Computed values

Compound; Space group; Case; expt.; Theory; Remark; Result
Sr6Pd2Au; P-31m; -; -; r²SCAN; -; ΔEf -0.48 eV per atom
FeCo2; I4/mmm; -; -; r²SCAN; -; magnetization M 2.19 μB per atom
Sr16Bi7PdPtSc7O48; #1; -; -; r²SCAN; -; "mass density 6.47 g/cm^3; decomposition energy ΔEd (compound minus competing phases) 6 meV/atom; cohesive energy (E_coh) 5.28 eV per atom"
Mg2Cu3Si; #194; -; -; r²SCAN; -; "a-axis plasma energy 4.6 eV; ħω_p,c 6.8 eV"
Ge2SSe2Te; #156; -; -; LDA; -; near-Fermi-level density of states (DOS, window half-width ≈ 0.2 eV) 0.418 states/eV per atom
K3ZnH5; #140; -; -; r²SCAN; -; electron band mass 0.80 mₑ
ScAsTe3; #12; -; -; r²SCAN+rVV10; -; bulk modulus 28 GPa
HfNiCuSi2; #119; -; -; r²SCAN; -; energy of the highest-frequency phonon mode 66 meV
YCo2Ga3; #63; -; -; r²SCAN; -; V/N 15.6 Å3/atom
SrIrGe3; #107; -; -; vdW-DF3-opt2; -; near-Fermi-level density of states (DOS, window half-width ≈ 0.2 eV) 0.349 states/eV per atom
YSc6Zr; P-6m2; (0001) surface, ending in YSc3 over Sc3Zr and, on the other side, ending in Sc3Zr over YSc3; -; r²SCAN; -; "mean specific surface energy 1.26 J m-2; half the trace of the mean surface stress tensor (tensile positive) 0.5 N/m"
Ba4La2Cu6O13; #69; -; -; r²SCAN+U; -; "mean Bader basin volume V_Bader of Ba 23.2 Å3; mean Bader basin volume V_Bader of La 17.1 Å3; mean Bader basin volume V_Bader of Cu 12.2 Å3; mean Bader basin volume V_Bader of O 12.9 Å3"
La7Os4C9; #12; -; -; r²SCAN; -; bulk resistivity times mean free path along the axis where the product is largest 78.3 ×10⁻¹⁶ Ω m²
silver(I) arsenate; #218; +3% equibiaxial strain in (001); unstrained Ag3AsO4 (P-43n): band gap = 1.55 eV (powder, diffuse reflectance); M06-SX; -; theoretical bandgap energy 1.51 eV
Li2NaInCl6; #146; -2.4% biaxial (10-10) strain at constant perpendicular cell length; -; PET-OMat-S (machine-learned potential); -; lowest Γ-point phonon frequency excluding acoustic modes (imaginary reported as negative) 84.87 1/cm
Ca6Si2NF; #225; -; -; r²SCAN; -; "ratio of bulk modulus to shear modulus 1.17; longitudinal sound velocity 6.84 km/s; speed of sound (transverse waves) 4.32 km/s; average sound speed v_avg 4.75 km/s; Debye temperature TD 508 K; minimum lattice contribution to the thermal conductivity 1.1 W m-1 K-1"
NbAsO4; #33; -; -; r²SCAN; -; "O 2p orbital occupancy per atom 4.9; occupied O 2p band centre relative to the VBM -2.80 eV"
La3Y2Sb3; P63/mcm; -; -; r²SCAN+rVV10; -; ΔEf -1.13 eV per atom
ZrCuSi; #139; -; -; r²SCAN; -; DOS(EF) 0.31 per eV per atom
MgZn2(AsO4)2; P21/c; Li on Zn's site; -; HSE; further charges may be stable; "acceptor ionization energy (0/-) 0.84 eV; (0/-) charge transition level below the CBM 4.05 eV"
antifluorite magnesium stannide; #225; -; shear modulus = 34.2 GPa (single crystal, isotropic average of measured single-crystal elastic constants), density = 3.53 g/cm³ (298 K), bulk modulus = 41.3 GPa (single crystal, from measured single-crystal elastic constants); r²SCAN; -; "G 36.5 GPa; Young's modulus of elasticity 86.6 GPa; Poisson's ratio σ 0.19; mass density 3.60 g/cm^3; inverse volume compressibility 46.1 GPa; universal anisotropy index (5G_V/GR + KV/KR − 6) 0.07"
Pd9InSb2; #123; -; -; r²SCAN; -; "free-carrier plasma energy without interband screening 2.89 eV; minimum unscreened plasma energy over polarizations 2.24 eV; LSPR quality factor −ε′/ε″ (λ = 633 nm) 0.25; percentage of solar radiation absorbed by an opaque slab 36 %; daylight transmittance of a 10 nm film 16 %; energy width ΔE of the hyperbolic window 0.00 eV"
Sc5Sn2Bi; #140; -; -; r²SCAN; -; "Sc 3d orbital occupancy per atom 1.9; Sc 3d-band center vs. EF (occupied states) -1.46 eV; Sn 5s orbital occupancy per atom 1.4; Sn 5s-band center vs. EF (occupied states) -7.80 eV; Sn 5p orbital occupancy per atom 3.3; Sn 5p-band center vs. EF (occupied states) -2.50 eV"
α-tellurium dioxide; #92; missing O atom (v_O); -; r²SCAN with HSE06 band edges; further charges may be stable; "zero-phonon line for electron capture in charge state +2 2.21 eV; lattice relaxation energy for electron capture by the +2 charge state 1.49 eV; average vibrational quantum for electron capture by a centre of charge +2 29 meV; lower-bound Huang-Rhys factor for capture of an electron by the defect with charge +2 51.1; classical ΔEb for nonradiative electron capture at charge +2 0.09 eV; Eem (radiative e⁻ capture, initial charge +2) 0.72 eV"